At the hybrid DFT (HSE06) level, a F interstitial paired with substitutional Ge on the Si site in 4H-SiC (space group P63mc, No. 186) shows an E_bind (Fermi level at the valence band maximum, positive if bound) of -0.06 eV, an E_bind (Fermi level in the middle of the gap, positive if bound) of 0.08 eV, an E_bind (Fermi level at the conduction band minimum, positive if bound) of 0.08 eV and an E_bind (neutral defects, positive if bound) of 0.08 eV.
At the DFT (r2SCAN) level, Mg5AgIn6 (space group Immm, No. 71) shows a D(E_F) of 0.36 per eV per atom.
At the evGW0@r2SCAN level, HfSi3C4 (space group Amm2, No. 38) (Imm2 order with 42% unlike pairs) shows an optical transition energy (median) of 6.293 eV.
According to DFT-PBEsol, LaRh3B2 (space group P6/mmm, No. 191) has a logarithmically averaged phonon energy ħω_log of 15.9 meV, a defect-free London length λ_L of 50 nm, a clean-limit coherence length of 86 nm, a relative spread of the superconducting gap Δ_k across the Fermi surface of 78 % and a product λ⟨ω²⟩ of EPC constant and mean square phonon frequency of 515 meV².
According to DFT (r2SCAN), MnAl (space group P4/nmm) has an Im ε_inter at ħω = 0.5 eV of 63, an Im ε_inter at ħω = 0.75 eV of 60, an Im ε_inter at ħω = 1 eV of 53, an Im ε_inter at ħω = 1.25 eV of 39, an Im ε_inter at ħω = 1.5 eV of 31 and an Im ε_inter at ħω = 2 eV of 17.
According to Stillinger-Weber (force field), Cd4HgZnTe6 (space group P3m1, No. 156) has a mean atomic volume of 33 A^3/atom.
At the DFT (r2SCAN) level, NiRhAs (space group P4/nmm, No. 129) shows a phonon-limited resistivity at 300 K along the most conductive direction (r2SCAN, with any spin-orbit correction) of 12.48 uOhm cm.
At the GW (G0W0@r2SCAN) level, ordered CdTe0.75Se0.25 (space group Pmm2, No. 25) shows a theoretical E_gap of 1.6 eV.
At the DFT (LDA) level, rock-salt ScN (space group Fm-3m) shows a mean atomic volume of 11 A^3/atom. Measurements on ScN (Fm-3m) find a volume of 11.46 Å³/atom (diffraction).
At the PET-OMAD-S (machine-learned potential) level, AlB4P3As2 (space group R3m) (remark: without LO-TO splitting) shows a highest Γ-point phonon frequency of 752 cm-1.
According to r2SCAN+rVV10, RbTcHCl6 (space group P1, No. 1) has a Néel temperature T_N of 23 K, a mean-field ordering temperature of 33 K, a Θ_CW of -35 K, a magnon energy bandwidth of 5.8 meV, a fastest spin-wave speed of 3.6 km/s and a slowest magnon speed of 2.4 km/s.
According to hybrid DFT (HSE06), substitutional S on the O site paired with substitutional Ag on the Zn site in ZnO has a net spin moment at charge +3 of 0 Bohr magnetons, a net spin moment at charge 0 of 1 Bohr magnetons and a net spin moment at charge -1 of 0 Bohr magnetons.
According to DFT (r2SCAN), Ba6Ag5Zn (space group Cmmm, No. 65) has a reflectivity at 450 nm of 51 %, a reflectivity at 550 nm of 34 %, a reflectivity at 633 nm of 25 % and a reflectivity at 650 nm of 26 %.
At the rVV10 level, C7H8S (space group P21) (+1.2% biaxial strain in the (010) plane) shows a theoretical E_gap of 3.4 eV.
At the DFT (r2SCAN) level, LiBaHgF6 (space group P312, No. 149) shows a Curie temp. of 58 K, a mean-field ordering temperature of 84 K, a Θ_CW of 84 K and a magnon energy bandwidth of 66 meV.
At the r2SCAN+U level, CaMoO3 (space group P-1, No. 2) shows a ∂E_g/∂p of -9.5 meV/GPa, a theoretical change in band gap per unit volumetric strain of 1.66 eV, a theoretical change in the smallest direct energy gap per unit volumetric strain of 1.91 eV, a normalized volume derivative of the magnetic moment, (V/M)(dM/dV) of 0.37 and an incompressibility K of 176 GPa.
At the r2SCAN+rVV10 with HSE06 band edges level, P63/mmc Ti2AlN(0001) on 4H SiC(0001)A, fit 2 (remark: this method failed a lab check: a barrier's change between two metals on one substrate) shows a φ_Bn of 1.43 eV and a φ_Bp of 1.71 eV.
At the r2SCAN+rVV10 with HSE06 band edges level, substitutional Cl on the O site in C18H32CdN6O8 (space group C2, No. 5) (site 4c at 0.07 0.29 0.31, in equilibrium with the phases into which the crystal would decompose) shows a defect formation energy at the valence band maximum (q = +1) of -0.17 eV, a defect formation energy at the valence band maximum (q = 0) of 2.89 eV and a defect formation energy at the valence band maximum (q = -1) of 7.31 eV.
At the DFT (r2SCAN) level, HfSi2 on InAs(001) shows an energy per unit interface area of 0.18 J/m2.
At the BLYP level, MgCuO2 (space group P4/mmm) shows an E_f of -1.5 eV atom⁻¹.
According to r2SCAN with HSE06 band edges, a F monovacancy in LiAsF6 (space group R-3, No. 148) has a photoluminescence linewidth at 300 K for recombination of a valence-band hole with the defect in charge state 0 of 0.99 eV.
At the DFT (r2SCAN) level, face-centered cubic Co shows a unit cell dimension a of 3.512 Å. Experiment gives it a = 3.561 Å (cubic).
At the DFT (r2SCAN) level, Sr4CaMn2O6S2 (space group P-4m2, No. 115) shows an average Bader volume of Sr of 16.7 Å³, an average Bader volume of Ca of 15.2 Å³, an average Bader volume of Mn of 8.6 Å³, an average Bader volume of O of 13.7 Å³ and an average Bader volume of S of 35.1 Å³.
According to r2SCAN shifted to the HSE06 gap, YZr5O12 (space group P1) has a 589 nm refractive index along an indicatrix axis inclined at 13° to a of 2.22, a refractive index at 589 nm at 37° to the c axis of 2.28 and a principal refractive index at 589 nm (27° from b) of 2.69.
According to DFT (r2SCAN), CeAcTaN4 (space group Cmcm, No. 63) has an effective hole mass parallel to a of 0.21 mₑ, a m*_h,∥c of 0.54 mₑ and a b-axis hole effective mass of 2.4 mₑ.
According to r2SCAN+rVV10, Ba2RhZnN (space group P21/m, No. 11) has an average QTAIM charge of Ba of 1.26 e, an average QTAIM charge of Rh of -0.67 e, an average QTAIM charge of Zn of -0.38 e and an average QTAIM charge of N of -1.47 e.
At the DFT-PBEsol level, PdAu4Sn (space group C2/m, No. 12) (+2.25% biaxial strain in the (010) plane) shows a minimum optical phonon frequency ω_min at the Γ point (imaginary modes negative) of 39.33 cm-1.
According to DFT (r2SCAN), Mn3Al5 (space group I4/mmm, No. 139) has a maximum local moment m_max of 3.16 Bohr magnetons, a magnetization of 0.29 T, a magnitude of the spin polarisation P at the Fermi energy of 24 % and a magnetic energy difference ΔE = E_other − E_FM (lowest-energy other order) of -40.9 meV per magnetic atom.
According to DFT (r2SCAN), Cu2Ag2Au3 (space group Cmmm, No. 65) has a density of states at the Fermi energy including spin-orbit interaction of 0.28 per eV per atom.
According to hybrid DFT (HSE06), LiHI (space group C2/m, No. 12) has a theoretical E_gap of 5.8 eV.
According to DFT (r2SCAN), PtAlO4 (space group I41md, No. 109) has a B_0 of 244 GPa.
According to r2SCAN shifted to the HSE06 gap with spin–orbit coupling, BiB2O4F (space group P32, No. 145) has a direct absorption onset at α = 1 μm⁻¹ of 5.04 eV, a theoretical excess of the optical onset over the energy gap of 0.00 eV, a direct absorption onset at α = 10 μm⁻¹ of 5.15 eV, an absorption coefficient at 589 nm from direct transitions of 0.00 per μm and a η_max of an ideal 0.5 μm thick solar cell (direct transitions only) of 0.0 %.